## Cs3GeTe3 (space group No. 15)
r²SCAN+rVV10 shifted to the HSE06 gap results
refractive index at long wavelengths: 2.32
electronic permittivity: 5.39
refractive index at 589 nm: 2.81
birefringence at long wavelengths: 0.089
birefringence at 589 nm: 0.485
onset of direct absorption at 1 per μm: 1.94 eV

## stillwellite-type LaSiBO5 (space group No. 144), 300 K
r²SCAN results
lattice thermal conductivity within one 100 nm grain (a): 2.0 W/(m K)
lattice thermal conductivity within one 100 nm grain (b): 2.0 W/(m K)
lattice thermal conductivity within one 100 nm grain (c): 4.2 W/(m K)

## BaSiTe3 (space group No. 2)
GGA-PBEsol results
electron effective mass: 0.38 electron masses

## TiS2 (space group No. 194)
GFN1-xTB (tight binding) results
remark: doubtful: it relaxed to a cell whose proportions differ from the given one's by over 8%
volume: 17.1 Å³ per atom
experimental value: TiS2 (C2/m): volume 39.12 Å³/atom (diffraction)

## UCsSeS (space group No. 160)
r²SCAN+rVV10 results
volume: 31.7 Å³ per atom

## AgRuLa2 (space group No. 225)
r²SCAN results
unscreened plasma energy of free electrons: 4.52 eV
lowest plasmon: 10.24 eV
plasmonic quality −ε1/ε2 at 633 nm: 0.03
sunlight absorbed by an opaque piece: 42 %
daylight through a 10 nm film: 22 %
mean interband ε2 from 800 to 2500 nm: 29

## Ba2SnSbSe5 (space group Cmc21)
r²SCAN+rVV10 results
plasma frequency: 2.18 eV
rms Fermi velocity: 5.68 ×10⁵ m/s
resistivity times mean free path: 69.9 ×10⁻¹⁶ Ω m²
lowest plasma frequency: 0.18 eV
highest plasma frequency: 3.71 eV
resistivity times mean free path along best axis: 25.5 ×10⁻¹⁶ Ω m²

## VBeNaSe3 (space group No. 63)
HSE results
theoretical least direct gap: 1.04 eV

## ordered GaP0.4As0.6 (space group No. 8), pressure: 6 GPa
HSE results
theoretical smallest direct gap: 2.349 eV
experimental value: GaP0.4As0.6 (alloy, F-43m) at ambient pressure: band gap 1.91 eV (300 K)

## In3RhSc3Si2 (space group No. 189)
r²SCAN results
field gradient Vzz (Sc): 1.09 ×10²¹ V/m²
field gradient's asymmetry (Sc): 0.93
quadrupole coupling size (Sc): 5.77 MHz
highest NQR line (Sc): 1.12 MHz
field gradient Vzz (Rh): 2.98 ×10²¹ V/m²
field gradient's asymmetry (Rh): 0.00

## CaSn(BO3)2 (space group R-3), electrons
HSE06+SOC results
Seebeck coefficient at 600 K (doping 1e+18 per cm³): -547 μV/K
Seebeck coefficient at 600 K (doping 1e+19 per cm³): -350 μV/K
Seebeck coefficient at 600 K (doping 1e+20 per cm³): -168 μV/K
Seebeck coefficient at 600 K (doping 1e+21 per cm³): -57 μV/K

## C12H10Cl2N2O6 (space group P-1)
r²SCAN+SOC results
r2SCAN gap with the coupling: 3.10 eV

## Au2Se3O10 (space group No. 36), Cl dopant on an O site (Cl_O), Wyckoff position 4a at (0, 0.29, 0.81), chemical potentials set by the host's decomposition phases
r²SCAN+rVV10 with HSE06 band edges results
formation energy with Fermi level at valence band top (charge +1): 0.17 eV
formation energy with Fermi level at valence band top (charge -1): 4.69 eV

## Ca6Cu3N5 (space group P42mc)
r²SCAN results
volume: 16.5 Å³ per atom

## La4Mn3TiO12 (space group P-1)
r²SCAN+U results
elastic constant (C45): 0.7 GPa
elastic constant (C46): -1.0 GPa
elastic constant (C56): 3.4 GPa

## CaNbO3 (space group Pnma), (100) surface, ending in 2 O over Ca
r²SCAN results
work function: 2.90 eV